Simulation summary

tetragonal CoPtTi2 (space group P4/mmm) by DFT (r2SCAN) -> net magnetic moment μ 0.04 Bohr magnetons per atom
cubic Rb2S(110) on tetragonal BaO2(001) by r²SCAN+rVV10 -> work of separation (WoS) 0.43 J m-2, minimum interfacial distance 2.66 angstrom, interface dipole potential -0.29 eV
ekanite (Ca2O20Si8Th), P incorporated on the Si sublattice (PSi) by hybrid DFT (HSE06) -> ε(+/-) − Ev 5.14 eV, Ec − ε(+/-) 1.65 eV
tetragonal BiIn2Sn2 (space group I4/mmm) by r²SCAN+rVV10 -> 11 component of the elastic stiffness tensor in Voigt notation 61.4 GPa, 12 component of the elastic stiffness tensor in Voigt notation 42.4 GPa, 13 component of the elastic stiffness tensor in Voigt notation 45.5 GPa, 33 component of the elastic stiffness tensor in Voigt notation 47.4 GPa, 44 component of the elastic stiffness tensor in Voigt notation 17.2 GPa, 66 component of the elastic stiffness tensor in Voigt notation 3.1 GPa
trigonal GaGe2MgY (space group P3m1) by DFT (r2SCAN) -> plasma frequency 1.71 eV, vF,rms 4.31 ×10⁵ m/s, ρ·λ 81.2 ×10⁻¹⁶ Ω m², ωp,min 1.62 eV, largest principal value of ωp 1.76 eV, electrical resistivity times electron mean free path (ρ·λ) for transport along the best axis 74.3 ×10⁻¹⁶ Ω m²
non-crystalline Fe62Nb12B26 by DFT (r2SCAN) (remark: a learned potential made the glass) -> mass density ρm 7.421 g/cm³, formation energy -0.030 eV per atom
Sc7Pd2Se2 (space group Imm2) by DFT (r2SCAN) -> Bader partial charge averaged over Sc sites 1.31 e, Bader partial charge averaged over Pd sites -2.90 e, Bader partial charge averaged over Se sites -1.69 e
orthorhombic CuSeSrTe2Y (space group Cmcm) by r²SCAN+rVV10 -> B/G 1.67, longitudinal wave speed cL 3.93 km s⁻¹, transverse acoustic velocity 2.27 km s⁻¹, average acoustic velocity 2.52 km s⁻¹, Debye temperature 249 K, κph,min 0.52 W/mK
rhombohedral O7SeZr5 (space group R3m) by MACE-MPA-0 (machine-learned potential) (remark: doubtful: it relaxed to a cell whose proportions differ from the given one's by over 8%) -> formation energy from the elements -2.77 eV per atom
monoclinic F4FeSn (space group C2/c) by r²SCAN+U -> ∂Eg/∂p -114 meV/GPa, calculated ∂Eg/∂(ln V) 5.35 eV, calculated dE_g^dir/d ln V 5.35 eV, slope of ln(magnetic moment) vs. ln(volume) 0.01, bulk modulus B 46.9 GPa
tetragonal Ga5La (space group I4/mmm) by DFT (r2SCAN) -> volume 20.4 A^3/atom
hexagonal Ba3Ir (space group P6_3/mcm) by r²SCAN+rVV10 -> plasma frequency 2.28 eV, vF,rms 3.75 ×10⁵ m/s, ρ·λ 36.3 ×10⁻¹⁶ Ω m², ωp,min 2.17 eV, largest principal value of ωp 2.49 eV, electrical resistivity times electron mean free path (ρ·λ) for transport along the best axis 31.4 ×10⁻¹⁶ Ω m²
tetragonal Bi2SrZn (space group I4/mmm), (101) surface by r²SCAN+rVV10 -> E_vac − EF 3.81 eV
KNiAu3(CN)6 (space group P312) by DFT (r2SCAN) -> C 2p orbital occupancy per atom 2.6, occupied C 2p band centre relative to the VBM -4.09 eV, N 2p orbital occupancy per atom 3.7, occupied N 2p band centre relative to the VBM -3.99 eV
orthorhombic RhSi2 (space group Cmce) by DFT (r2SCAN) -> mean interband ε″ (800–2500 nm) 27
VPd3 (space group Pm-3m) by DFT (r2SCAN) (remark: doubtful) -> density of states N(E) averaged over approximately EF ± 0.4 eV 0.960 states/eV per atom
monoclinic Cs3LaNd2Se6 (space group C2/m) by r²SCAN+rVV10 -> electron m* (∥ b) 0.48 m_0, effective electron mass in the a direction 0.49 m_0, me* (⊥ ab) 0.61 m_0
La2Ni2Ga3Sn (space group Cmmm) by DFT (r2SCAN) -> color coordinate L* 74, colour parameter a* 0.00, CIELAB b* (+ yellow, − blue) 4, CIELAB chroma C* 4
P-4m2 AlGaAs2(100) [zincblende (110)] on Fd-3m Ge(110) by hybrid DFT (HSE06) (remark: not checked against measurements) -> ΔEv (AlGaAs2 relative to Ge) -0.92 eV, ΔEc (AlGaAs2 relative to Ge) 0.13 eV
Ca3PtGa3Ge2 (space group P-62m) by DFT (r2SCAN) -> electric field gradient Vzz at Ca -0.79 ×10²¹ V/m², asymmetry parameter η of the Ca EFG tensor 0.40, magnitude of the Ca quadrupole coupling constant 0.782 MHz, highest-frequency Ca NQR line 0.165 MHz, electric field gradient Vzz at Ga -6.84 ×10²¹ V/m², asymmetry parameter η of the Ga EFG tensor 0.33
rhombohedral GaMg2O6V (space group R3), at 600 K by DFT (r2SCAN) -> median free path ℓ of the phonons that carry heat 6.3 nm, v_median of heat-carrying phonons 4.1 km s⁻¹, median phonon lifetime (heat-carrying modes) 1.4 ps
hexagonal Bi3Ca4Gd (space group P-6c2), gap: HSE06, wavelength: 365, period: 100, width: 30, height: 150 by Meep, on r²SCAN -> wire-grid PER at 365 nm 30.2 dB, wire grid polarizer transmission (365 nm) 65 %
orthorhombic KVO2(SO4)·H2O (space group P2_12_12_1) by DFT (r2SCAN) -> ∂Eg/∂p 6.9 meV/GPa, calculated ∂Eg/∂(ln V) -0.22 eV, calculated dE_g^dir/d ln V -0.22 eV, bulk modulus B 31.8 GPa
tetragonal F5K2NaOV (space group I4mm) by r²SCAN+U -> Bader volume averaged over K sites 18.6 Å^3, Bader volume averaged over Na sites 7.4 Å^3, Bader volume averaged over V sites 6.8 Å^3, Bader volume averaged over O sites 15.7 Å^3, Bader volume averaged over F sites 14.7 Å^3
trigonal Te2V (space group P-3m1) by r²SCAN+rVV10 -> volume 25.8 A^3/atom; vs experiment: Te2V (C2/m): volume 24.47 Å³/atom (diffraction)
C12H8Br2N2O2 (space group P21/c) by r²SCAN+rVV10 -> E above hull 491 meV per atom, cohesive energy Ec 4.92 eV per atom, mass per unit volume 2.10 g/cm³
ferroelectric orthorhombic HfO2, Si-Ti pair (SiHf–TiHf) by hybrid DFT (HSE06) -> ε(+/0) − Ev 0.86 eV, Ec − ε(+/0) 5.22 eV, ε(0/-) − Ev 3.90 eV, Ec − ε(0/-) 2.19 eV, ε(-/2-) − Ev 5.14 eV, Ec − ε(-/2-) 0.95 eV
rhombohedral InScSe2 (space group R3m), p-type transport by HSE06 + SOC -> Seebeck coefficient at 600 K and a carrier concentration of 1e+18 cm⁻³ 199 uV/K, Seebeck coefficient at 600 K and a carrier concentration of 1e+19 cm⁻³ 218 uV/K, Seebeck coefficient at 600 K and a carrier concentration of 1e+20 cm⁻³ 76 uV/K
monoclinic In4S2Se3 (space group C2/m) by r²SCAN+rVV10 -> highest phonon frequency ω_max 265 1/cm, ⟨ωph⟩ 132 1/cm, Debye temp. (from avg. phonon frequency) 254 K, largest phonon band gap 25 1/cm, zero-point energy correction 24.6 meV per atom, heat capacity per unit mass at constant volume and 298 K 0.284 J/(g K)
trigonal AlAs4In5Sb2 (space group P3m1), neutral F interstitial (F_i), 36-atom cell by DFT (PBEsol) -> calculated E_LUMO − E_HOMO 0.000 eV
monoclinic Se3TaTeW (space group Pm) by r²SCAN+rVV10 -> exfoliation energy 23.6 meV/Å², exfoliation energy 81 meV per atom, exfoliation energy from a more stable stacking 24.0 meV/Å²
triclinic Re2SSe3 (space group P-1), (001) surface by r²SCAN+rVV10 -> surface energy γ 0.18 J m-2